Calculated properties

Compound  Symmetry  Functional  Remark  E_f [eV atom⁻¹]  lab value
Na3AlF6 (sodium hexafluoroaluminate)  #14  r2SCAN0  -  -3.5  formation enthalpy -3312 kJ/mol (298 K, Kubaschewski's thermochemical tables)
Pd5Cu3  #65  DFT (r2SCAN)  -  -0.1  -
Ge3Pb3C2  #8  DFT (r2SCAN)  -  0.7  -
BaCdBiH  P3m1  DFT-PBEsol  -  -0.6  -
BaCdAg2Te2F2  #99  DFT-PBEsol  -  -1.3  -
NaYS2 (sodium yttrium sulfide)  #166  r2SCAN+rVV10  -  -2.2  -
Sr2Pd6Bi  #12  DFT (r2SCAN)  -  -0.5  -
NaLi2AcAs2  #164  DFT (r2SCAN)  -  -1.1  -
SrNi4Sn2  #140  hybrid DFT (HSE06)  doubtful: it includes the strain energy of another functional's geometry  -0.3  -
SrCaPt6Al4  #191  DFT-PBEsol  -  -1.0  -
Mg2Ga7  #162  DFT (r2SCAN)  -  0.0  -
Cd4TeSe2S  #8  DFT-PBEsol  -  -0.5  -
TiNiSn (titanium nickel tin)  #62  DFT (r2SCAN)  -  -0.3  -
Fe3CoPt2Ni2  #47  DFT (r2SCAN)  doubtful: it includes the strain energy of another functional's geometry  -0.2  -
Na2NiMnO4  #10  r2SCAN+U  -  -1.8  -
Zn3Mg2S4Se  #119  DFT (r2SCAN)  -  -1.2  -
Pt2CuAs  Fm-3m  DFT-PBEsol  -  -0.1  -
Ba2SrUO6  Fm-3m  hybrid DFT (HSE06)  -  -3.1  Ba2SrUO6 (perovskite type): formation enthalpy -3257.3 kJ/mol, or -3.376 eV/atom (298.15 K, solution calorimetry)
NbMnPt2  #139  RPA@PBEsol  not the ground state; doubtful: it includes the strain energy of another functional's geometry  -0.6  -
La5Ag3  P4/mmm  DFT (r2SCAN)  -  -0.2  -
TaVGa  #74  rVV10  doubtful: it includes the strain energy of another functional's geometry  -0.2  -
Na2NiC6  P4/mmm  hybrid DFT (HSE06)  -  0.8  -
LiY4Se5  #87  DFT (r2SCAN)  -  -2.0  -
Pd7AgAs2  #139  DFT (r2SCAN)  -  -0.3  -